The measured first ionization potential of radium is 509 kJ/mol. The element yttrium has a first ionization potential of 600 kJ/mol.